1. sodium gallium arsenide NaGaAs [C2/m], -1% biaxial strain in the (001) plane: GGA-PBEsol minimum optical phonon frequency ω$_{min}$ at the Γ point (imaginary modes negative) 76.00 cm⁻¹
2. Cu$_2$BeGeSe$_4$ [I$\bar{4}$]: GGA-PBEsol E$_{form}$ -0.37 eV per atom
3. nickel manganese tin oxide Ni$_2$MnSnO$_6$ [R3]: r²SCAN+U distance to the convex hull 64 meV atom⁻¹, ρ 6.29 g/cm³, formation energy with SOC -1.597 eV per atom
4. C$_2$H$_8$ONI [P$\bar{1}$]: r²SCAN+rVV10 mean atomic volume 10.2 A^3/atom [lab value: volume 10.55 Å³/atom (150 K, diffraction)]
5. Mg-Pd-In compound MgPd$_2$In$_3$ [Cmcm]: r²SCAN mean atomic volume 20.8 A^3/atom
6. TiSnTaSe6 [P3m1], +2% biaxial strain in the (10-10) plane: r²SCAN+D3(BJ) minimum optical phonon frequency ω$_{min}$ at the Γ point (imaginary modes negative) 15.64 cm⁻¹
7. magnesium mercury sulfide MgHg$_4$S$_5$ [R3m]: rev-vdW-DF2 (remark: doubtful: it includes the strain energy of another functional's geometry) E$_{form}$ -0.45 eV per atom
8. LaSAt [R$\bar{3}$m]: r²SCAN+rVV10 distance to the convex hull 0.0 meV atom⁻¹, ρ 5.81 g/cm³, formation energy with SOC -2.032 eV per atom